Compound  Symmetry  Case  Theory  Remark  Calculated bandgap [eV]  lab value
2H-silver gallium oxide  -  -  r2SCAN  -  1.13  AgGaO2 (α, delafossite, R-3m): band gap = 2.38 eV
Sr$_3$LuB$_3$O$_9$  R-3, #148  -  HSE06  -  6.57  -
AlInZnS$_4$  I-4, #82  -3% biaxial strain parallel to (100)  DD-RSH-CAM  -  3.82  -
Bi$_2$ZnCa$_2$  Cmc2$_1$, #36  -  HSE06  -  0.38  -
Ba$_2$MnB$_2$O$_6$  R-3m, #166  -  HSE06  -  5.06  -
TbBa$_2$SbO$_6$  Fm-3m, #225  -  HSE06  4f levels left out  5.66  -
antiperovskite TlTi$_3$C  -  -  r2SCAN  -  0.00  -
NiCuSbSe$_3$  P2$_1$2$_1$2$_1$, #19  -  HSE06  -  1.12  -
Ce3Pt3Sb4  I-43d  -  HSE06  -  0.80  band gap = 0.08 eV
Mo$_2$CaO$_7$  P2$_1$, #4  -  HSE06  -  5.10  -
Sn$_2$BaO$_3$  C2, #5  -  HSE06  -  2.44  -
SrNa$_2$GeBr$_6$  R3, #146  -  TPSSh  -  4.42  -
Cu2MgGeSe4  I-4  -  HSE06  -  1.27  -
ordered Mg$_{0.2}$Cd$_{0.8}$S$_{0.4}$Te$_{0.6}$  R3m, #160  -  HSE06  -  0.96  -
BiS2  C2/m  -  B3PW91  -  2.27  BiS2 (monoclinic high-pressure phase, C2/m): band gap = 1.1 eV (powder, UV-Vis-NIR spectroscopy)
UNaI$_6$  C2, #5  -  HSE06  -  1.75  -